Computed values

compound  space group  case  experiment  functional  remark  result
Ti5Sn2S12  P2/m  -  -  r²SCAN+rVV10  -  density 3.53 g/cm³; energy above competing phases 37 meV/atom; cohesive energy 4.87 eV/atom
SiCH2Br2  Ima2  -  -  r²SCAN+rVV10  -  formation energy -0.52 eV/atom
B2 CaPd  -  -  -  DFT (PBEsol)  -  volume 20.8 Å³/atom
HfSn(PO4)2  C2/c  -  -  r2SCAN meta-GGA  -  formation energy -2.63 eV/atom
CaMg2Bi2  P63/mmc  compare: structure  CaMg2Bi2 (P-3m1): volume 29.57 Å³/atom (173 K, diffraction)  DFT-LDA  -  volume in LDA 29.02 Å³ per atom; formation energy in LDA -0.567 eV per atom
YbBeGe  P4/nmm  -  -  r2SCAN meta-GGA  -  bulk modulus 72 GPa
delafossite copper(I) gallium oxide  R-3m  temperature: 300  -  Boltzmann equation in PBEsol  -  mean lattice thermal conductivity in PBEsol at 300 K 26.8 W/(m K)
cubic perovskite potassium magnesium hydride  -  ε_[111] = -1.5%, uniaxial  -  PBE+D3(BJ)  -  theoretical smallest direct gap 4.762 eV
Sc2InYN4  Cmmm  -  -  r2SCAN meta-GGA  -  density 5.755 g/cm³; mean distance to the nearest neighbour 2.315 Å; lattice constant a 6.519 Å; lattice constant b 9.379 Å; lattice constant c 3.300 Å; mean distance from the Y site to its 6 nearest neighbours 2.334 Å
α-lithium gallium oxide  -  -  -  the Bethe-Salpeter equation (on r²SCAN's bands, from G0W0's gap)  -  theoretical photon energy of the first bright exciton (counted from G0W0's gap) 6.73 eV
B2 LuMg  -  -  -  r2SCAN meta-GGA  -  magnetic moment 0.00 μB/atom
K2S  Fm-3m  -  -  GW (G₀W₀@PBE)  -  theoretical band gap 4.18 eV
sodium ferrate(VI) (Na2FeO4)  Fd-3m  -  -  DFT (PBE)  -  largest atomic moment 1.09 μB; magnetisation 0.00 T; lead of parallel spins over the best other order -60 meV per magnetic atom
MgZn3Ti2O8  C2/c  -  -  r2SCAN meta-GGA  -  magnetic moment 0.00 μB/atom
gallium-doped germanium with a dopant concentration of 10^20.35 cm⁻³, grown at 450 °C under a hydrogen partial pressure of 10^−3.5 bar  -  -  -  VASP (PBEsol with hybrid band edges)  in holes, at the solubility limit  log10 of the doping limit per cm³ 20.19
ZrMo2O8  Pmn21  -  ZrMo2O8 (monoclinic, C2/c): density 4.771 g/cm³ (powder, X-ray density, X-ray diffraction)  r2SCAN meta-GGA  -  density 3.42 g/cm³; energy above competing phases 8 meV/atom; cohesive energy 6.13 eV/atom
CaPbSiO5  P-1  -  -  r2SCAN meta-GGA  -  shear modulus 53 GPa; Young's modulus 136 GPa
lanthanum oxycyanamide (La2O2(CN2))  Fmmm  -  -  r2SCAN meta-GGA  -  density 5.18 g/cm³; energy above competing phases 74 meV/atom; cohesive energy 6.64 eV/atom
SbTe2  P-3m1  -  -  r²SCAN+rVV10  -  mean absorption of a small sphere in water from 700 to 1350 nm 9.1 μm² per μm³; mean absorption of a small sphere in water from 400 to 700 nm 7.1 μm² per μm³
VCoB  Pnma  wavelength: 450, thickness: 10  -  DFT (PBEsol)  -  least plasma energy over polarisations 2.86 eV; reflectance at 450 nm 61 %; plasmonic quality −ε1/ε2 at 450 nm 0.24; lightness L* 82; redness a* 2; yellowness b* 0.00
TlBa2TaO6  Fm-3m  -  -  DD-r²SCANH with spin-orbit coupling  -  theoretical band gap 4.66 eV
Cr2TeSeI  Pnma  -  -  r2SCAN meta-GGA  -  density 4.79 g/cm³; cohesive energy 3.19 eV/atom
TeO2  P21  -  TeO2 (P41212): formation enthalpy -77.69 kcal/mol (298 K)  r²SCAN+rVV10  -  formation energy -1.10 eV/atom
MgZnSe2  P3m1  -  -  PBEsol+D3  without LO-TO splitting  highest zone-center phonon 308 cm-1
KNi3P2  P-3m1  -  -  DFT-LDA  -  density 5.09 g/cm³; states at Fermi level 0.32 per eV per atom
CsRbPdBiAs  Amm2  -  -  DFT (PBE)  -  theoretical band gap 0.53 eV
wurtzite aluminium phosphide  -  -  AlP (F-43m): smallest direct gap 3.6 eV (298 K)  HSE06 hybrid DFT  -  theoretical smallest direct gap 3.249 eV
ScTa3Ir2Pt2  Pmmm  -  -  DFT (PBE)  -  density 17.20 g/cm³; energy above competing phases 123 meV/atom; cohesive energy 7.43 eV/atom; states at Fermi level 0.71 per eV per atom
ScAuGe  P63mc  -  -  r2SCAN meta-GGA  -  formation energy -0.80 eV/atom
K2MoCl6  Fm-3m  -  -  DFT (PBE)  -  magnetic moment 0.22 μB/atom
Heusler LuCu2In  Fm-3m  compare: mixture  -  PBEsol against the same mixture  -  energy in PBEsol above the mixture of its competing phases 36 meV per atom
aluminium arsenide (AlAs)  -  [001] axis strained by +1%, remaining dimensions unchanged  -  DFT-LDA  -  hole mass (harmonic mean over directions) 0.218 m_e